AuGaSeTe (space group P3m1, no. 156); GGA-PBE; computed band gap 0.00 eV
Lu2CBr2 (space group R-3m, no. 166); HSE06+D3; computed band gap 1.58 eV
TaNbS4 (space group P-6m2); r2SCAN+rVV10; least plasma energy over polarisations 1.20 eV; share of sunlight that a flat surface absorbs 70 %; plasmonic quality −ε1/ε2 at 633 nm 0.00; reflectance at 633 nm 29 %
AlB2-type ScB2 (space group P6/mmm), at 15 GPa; PET-OMAD-S (machine-learned potential); shear modulus (Hill average) 218.4 GPa; Young's modulus (Hill average) 499.8 GPa; elastic constant C11 567.9 GPa; elastic constant C12 81.41 GPa; elastic constant C13 101.7 GPa; elastic constant C33 417.9 GPa [experimental value: ScB2 (P6/mmm) at ambient pressure: Young's modulus 480 GPa (experiment quoted from Levchenko et al.)]
Ce4B3C4 (space group P2/m, no. 10); r2SCAN+rVV10; largest atomic moment 0.44 μB; magnetisation 0.00 T; size of the spin polarisation at Fermi level 0.0 %; lead of parallel spins over the best other order -13 meV per magnetic atom
PaPtIn (space group P-62m, no. 189); r²SCAN; formation energy -0.80 eV per atom
ErOI (space group P4/nmm, no. 129), temperature: 300; Boltzmann equation in r2SCAN+rVV10; mean lattice thermal conductivity at 300 K by the Boltzmann equation in r2SCAN 6.27 W/(m K); lattice thermal conductivity in its worst direction at 300 K by the Boltzmann equation in r2SCAN 0.67 W/(m K); ratio of the lattice thermal conductivity in r2SCAN with dispersion forces at 300 K in the best direction to that in the worst 13.4; mean width of the phonons, as a share of their frequency, in r2SCAN with dispersion forces at 300 K 1.6 %; share of the lattice thermal conductivity that is tunnelling between modes at 300 K by the Boltzmann equation in r2SCAN 2 %
P8S3 (space group R3, no. 146); r2SCAN+rVV10; formation energy -0.04 eV per atom